First-principles data

r²SCAN+U+rVV10 run on 4H-BaMnO3 (space group P63/mmc) finished: magnetic moment per atom = 0.00 μ_B/atom
VASP (PBE, one k-point) run on Se–Al pair in 3 µm thick Si doped to 1.5 × 10¹⁵ cm⁻³ finished: EC − ET of the last level = 0.158 eV, common logarithm of the dark current = -16.8 A/cm²
r²SCAN+U run on cubic potassium manganese chloride finished: ρ = 2.62 g/cm³ [expt.: KMnCl3 (tetragonal perovskite): density = 2.67 g/cm³ (flotation in toluene)]
DD-r²SCANH with spin-orbit coupling run on B2 Ba1 P4 (space group #5) finished: computed bandgap energy = 2.08 eV
r2SCAN meta-GGA run on alpha-tribasic sodium phosphate finished: volume = 12.2 Å^3/atom
DFT (PBE) run on hR3-calcium disilicide, -1.2% uniaxial strain parallel to [1-100] finished: DOS within ~0.2 eV of EF = 0.230 states/eV per atom, avg. Fermi velocity vF = 4.047 10⁵ m/s, orientationally averaged unscreened plasma frequency = 2.428 eV, orientation-averaged ρλ product = 41.64 10⁻¹⁶ Ω m²
HSE06 hybrid DFT run on Fe1 Po1 Zr1 (space group #216) finished: computed minimum direct energy gap = 1.52 eV
r²SCAN+U run on Co3 La1 O6 (space group #12) finished: magnetic moment per atom = 0.00 μ_B/atom
DFT-LDA run on As1 Ba1 Li1 (space group #187) finished: E_f = -0.98 eV/atom
r²SCAN+rVV10 run on Be1 C1 Th1 (space group #194) finished: E_f = -0.28 eV/atom
DFT (PBEsol) run on Li2PdO2 (space group Immm) (remark: doubtful) finished: mh* (harmonic average over directions) = 2.235 mₑ
r²SCAN+rVV10 run on In2ZrBr6 (space group P-31c), no spin finished: ρ = 4.17 g/cm³, energy of cohesion = 3.43 eV/atom
DFT (PBEsol) run on AlB2-type molybdenum diboride finished: lattice constant a = 3.019 angstrom, unit-cell edge length c = 3.282 angstrom, ρ = 7.535 g/cm³, mean nearest-neighbor separation = 1.960 angstrom, mean interatomic distance between molybdenum and its 12 nearest neighbouring atoms = 2.394 angstrom [expt.: a = 3.04, c = 3.07 Å (C32), density = 7.8 g/cm³ (hexagonal)]
r²SCAN+rVV10 run on Mn3 S1 Se2 (space group #189) finished: ρ = 5.30 g/cm³, energy relative to the most stable decomposition products = 8 meV atom⁻¹, energy of cohesion = 4.12 eV/atom
HSE06 hybrid DFT run on NaIO3·H2O (space group #1) finished: computed minimum direct energy gap = 4.65 eV
PBEsol+DMFT at 600 K run on calcite-type titanium borate (space group #167), double counting: following, kelvin: 600 finished: proportion of states on the magnetic ions at the poorer edge of the DMFT band gap, defined as 0 if the gap is absent or set by a broad band = 92 %
Our DFT code (PBEsol) run on Si: silicon with 1 Na added and 3 Si removed, in charge state −1, structure d7a23c finished: relative energy (starting structure = 0) = -0.73 eV
DFT (PBEsol) run on NbFeSb (space group F-43m) finished: E_f = -0.42 eV/atom
r2SCAN meta-GGA run on Ir2 Li1 Tc1 (space group #187) finished: bulk modulus B = 186 GPa
r2SCAN meta-GGA run on Ba1 Ge1 Ni1 (space group #62) finished: magnetic moment per atom = 0.00 μ_B/atom
DFT-LDA run on CuAu-ordered InGaP2 (space group #115) finished: mh* (harmonic average over directions) = 0.160 mₑ
HSE06@PBE run on wurtzite boron nitride, under biaxial strain of -2.4% in the (10-10) plane finished: computed direct gap Eg,dir = 9.648 eV [expt.: BN (hexagonal layered, P63/mmc): smallest direct gap = 6.36 eV (film, 300 K, photocurrent excitation spectroscopy)]
SevenNet-l3i5 (machine-learned potential) run on Al1 Lu1 O6 Sc2 (space group #146) finished: arithmetic mean of the Voigt and Reuss shear moduli = 79.62 GPa, Young's modulus (Voigt–Reuss–Hill average) = 206.3 GPa, elastic modulus C11 = 311.2 GPa, elastic modulus C12 = 151.0 GPa, elastic modulus C13 = 99.20 GPa, elastic modulus C33 = 227.2 GPa
HSE06 hybrid DFT run on LiBaLaWO6 (space group P1) finished: magnetic moment per atom = 0.00 μ_B/atom